## Rb3U2NpS6 in C2/m
HSE06 results
calculated energy gap: 0.32 eV

## orthorhombic Nb5BaO13 in Pbcm
r²SCAN results
calculated energy gap: 0.00 eV

## Sr3Sc2O6 in I4/mmm
LDA results
calculated energy gap: 2.48 eV

## monoclinic PdMg2F8 in C2/m
HSE06 results
calculated energy gap: 4.13 eV

## C2H5Cl in P21/c, at 2 GPa
HSE06+D3(BJ) results
calculated energy gap: 7.23 eV

## monoclinic VPbCsO4 in P21/m
HSE06 results
calculated energy gap: 4.86 eV

## orthorhombic HgAg4 in Immm
HSE06 results
calculated energy gap: 0.00 eV

## monoclinic NiTeSe in Cm
HSE06 results
calculated energy gap: 0.00 eV

## CaZnP2O7 in P21/c
HSE06 results
calculated energy gap: 6.67 eV

## Ba2NiPtO6 in P-3m1
r2SCAN+U results
calculated energy gap: 1.33 eV

## orthorhombic Ca3SiO in Pnma
HSE06 results
calculated energy gap: 0.61 eV
experiment: band gap 0.87 eV (powder, diffuse reflectance)

## cubic ScRb3Cl6 in Fm-3m
HSE06 results
calculated energy gap: 5.76 eV

## cubic AlRu2Si in Fm-3m, +1% uniaxial deformation along [110]
HSE06 results
calculated energy gap: 0.00 eV

## orthorhombic NiAsTe in Pmn21
r2SCAN+rVV10 results
calculated energy gap: 0.00 eV

## monoclinic Cr2Na2SiS6 in C2/m
HSE06 results
calculated energy gap: 2.78 eV

## trigonal UBaKBr6 in P-31c
r2SCAN+U results
calculated energy gap: 2.55 eV